First-principles data

Within DFT-r2SCAN, La3Pt4Si4 (Immm) is found to have a ρλ along the worst axis of 26.2 ×10⁻¹⁶ Ω m².
Cu2As2Se5 (C2/m) was studied in r2SCAN+rVV10, where its real part of the dielectric constant at a wavelength of 633 nm equals 5.6 and its imaginary relative permittivity (2nk) at 633 nm equals 8.6.
Hf4MnBi2 (I4/mcm) was studied in DFT-r2SCAN, where its n(Bi 6p) per atom summed over filled states equals 3.6 and its DOS-weighted average of E − EF over occupied Bi 6p states equals -2.96 eV.
ZnFe2O4 (P3m1) was studied in r2SCAN+U, where its saturation magnetization equals 0.26 T. Measurements on ZnFe2O4 (spinel, Fd-3m) find a saturation magnetisation of 0.197 T (film, nanostructure, sputtered, annealed 400 C in air, nanocrystalline, cation-disordered, field in plane).
Mg2Ir2P (P4/mbm) was studied in DFT-r2SCAN, where its average Mg Bader charge equals 1.61 e, its average Ir Bader charge equals -1.48 e and its average P Bader charge equals -0.25 e.
Within r2SCAN with HSE06 band edges, Ge on P's site in β-ZnP2 (P21/c) (site 4e at 0.08 0.74 0.89) (remark: further charges may be stable) is found to have an acceptor ionization energy (-1/0) of 0.97 eV and a (-1/0) thermodynamic transition level below the conduction band edge of 0.47 eV.
CB electrons in CuGeSiP3 (Cm) was studied in r2SCAN+SOC (remark: The undoped crystal's own electrons and holes change the coefficient by 10 μV/K or more up to 10²⁰ per cm³ at 300 K, up to 10²⁰ at 600 K and up to 10²⁰ at 900 K, and the second set's often at heavier doping and lower temperature too. Those values hang on the overlap, and on giving electrons and holes the same relaxation time. r2SCAN can close a real gap. HSE06 gives these bands a gap of 0.37 eV), where its (PF/τ)_max (300 K) equals 11 ×10¹⁰ W/(m K² s), its (PF/τ)_max (600 K) equals 41 ×10¹⁰ W/(m K² s) and its (PF/τ)_max (900 K) equals 79 ×10¹⁰ W/(m K² s).
BaCdPF (P4/nmm) (T = 300 K) was studied in DFT-r2SCAN, where its 50% thermal conductivity accumulation frequency equals 49 1/cm and its 90% thermal conductivity accumulation frequency equals 103 1/cm.
Within DFT-r2SCAN, amorphous W7Al3 (remark: a learned potential made the glass; some cells are partly ordered) is found to have a mass density of 14.3 g cm⁻³.
Rb2GeCl5F (I4mm) was studied in r2SCAN+rVV10, where its average Rb Bader charge equals 0.88 e, its average Ge Bader charge equals 2.10 e, its average Cl Bader charge equals -0.62 e and its average F Bader charge equals -0.75 e.
NiO2 (P63mc) was studied in DFT-HSE06, where its calculated band gap Eg equals 2.5 eV.
GdRuC2 (Cmcm) was studied in DFT-r2SCAN, where its elastic tensor component C44 equals 48.8 GPa, its elastic tensor component C55 equals 145 GPa and its elastic tensor component C66 equals 74.1 GPa.
Within r2SCAN+rVV10, the CaP (11-20) surface (P-62m) is found to have a γ_surf of 0.9 J/m².
Within DFT-HSE06, the (110) surface of MgSO4 (Cmcm) (ending in half a plane of Mg over O, from the bulk band edges) is found to have a surface ionization potential (IP) of 8.5 eV.
Within DFT-r2SCAN, Hf5TiN5 (C2/m) is found to have an elastic tensor component C46 of 4.1 GPa.
Within DFT-r2SCAN, YMn2C2 (Fddd) is found to have a G-modulus of 75 GPa and a Young's modulus of 190 GPa.
BiScO4 (P2/c) (at 300 K) was studied in DFT-r2SCAN, where its single-grain lattice thermal conductivity κl (a axis, 100 nm grain) equals 6.2 W/(m·K), its single-grain lattice thermal conductivity κl (b axis, 100 nm grain) equals 5.7 W/(m·K) and its grain-interior phonon thermal conductivity parallel to c at 100 nm grain size equals 7.2 W/(m·K).
La2Pt3AlSn4 (P-4m2) was studied in DFT-r2SCAN, where its DOS(EF) equals 0.35 per eV per atom.
Within DFT-r2SCAN, Ti4CoNi (P4/mmm) is found to have a K0 of 146 GPa.
Within LAK, Li8Rh4Al3Ga (P-43m) (remark: doubtful) is found to have an Im(ñ) at 589 nm of 3.725.
rock-salt YSb (Fm-3m) was studied in DFT-PBEsol, where its cell volume per atom equals 29 Å³/atom. When it is measured, the volume is 29.28 Å³/atom (diffraction).
BaSr2MnBr8 (P2/m) was studied in r2SCAN+U+rVV10, where its hole mass mh at 8 degrees from [101] equals 1.1 mₑ, its hole mass mh at 6 degrees from [10−1] equals 14 mₑ and its b-axis hole effective mass equals 19 mₑ.
MgBaSi (P4/nmm) was studied in DFT-r2SCAN, where its electronic DOS in a window of about ±0.2 eV centered on the Fermi energy equals 0.668 states/eV per atom.
Within r2SCAN+rVV10, C14H14B2N2NiO8S4 (P-1) is found to have a dNN(H–O) of 0.97 Å, a dNN(N–H) of 1.04 Å, a dNN(H–C) of 1.08 Å, a dNN(C–O) of 1.23 Å, a dNN(B–O) of 1.35 Å and a nearest-neighbour spacing d(C–C) of 1.38 Å.
Cs2LiInF6 (Fm-3m) was studied in r2SCAN shifted to the HSE06 gap, where its refractive index n (λ → ∞) equals 1.54, its ε_inf equals 2.36, its refractive index at 589 nm equals 1.54, its Abbe value equals 84, its lowest photon energy with direct absorption coefficient α_dir ≥ 1 μm⁻¹ equals 7.73 eV and its calculated E_onset − Eg equals 0.03 eV.
Within DFT-HSE06, ThCu2P2 (P-3m1) is found to have a calculated band gap Eg of 0.6 eV.
Within DFT-r2SCAN, La3Al2Si4 (C2/m) is found to have a mean interband ε″ (800–2500 nm) of 35.
hexagonal Ti2AlC (0001)/cubic ScAuSn (110) was studied in r2SCAN+rVV10 (remark: this method failed a lab check: work of separation), where its work of separation equals 3.57 J/m².
hcp Kr (P63/mmc) was studied in r2SCAN+rVV10 shifted to the HSE06 gap, where its lowest photon energy with direct absorption coefficient α_dir ≥ 1 μm⁻¹ equals 8.69 eV, its calculated E_onset − Eg equals 0.01 eV, its lowest photon energy with direct absorption coefficient α_dir ≥ 10 μm⁻¹ equals 9.25 eV, its absorption coefficient at 589 nm from direct transitions equals 0.00 per μm and its theoretical maximum power conversion efficiency of a 0.5 μm thick solar cell from direct absorption equals 0.0 %.
Within DFT-r2SCAN, VZn3 (P4/mmm) is found to have a K0 of 104 GPa.
Ca2Co3Pt (R-3m) was studied in DFT-PBEsol, where its electronic DOS in a window of about ±0.2 eV centered on the Fermi energy equals 1.115 states/eV per atom, its spin polarization P close to the Fermi level equals -53.63 %, its G_VRH equals 47.44 GPa, its aggregate Young's modulus Y (VRH) equals 124.7 GPa, its elastic constant C11 equals 179.8 GPa and its elastic constant C12 equals 87.80 GPa.
PbLu2F8 (C2/m) was studied in r2SCAN shifted to the HSE06 gap, where its lowest photon energy with direct absorption coefficient α_dir ≥ 1 μm⁻¹ equals 7.47 eV, its calculated E_onset − Eg equals 0.09 eV, its lowest photon energy with direct absorption coefficient α_dir ≥ 10 μm⁻¹ equals 7.76 eV, its absorption coefficient at 589 nm from direct transitions equals 0.00 per μm and its theoretical maximum power conversion efficiency of a 0.5 μm thick solar cell from direct absorption equals 0.0 %.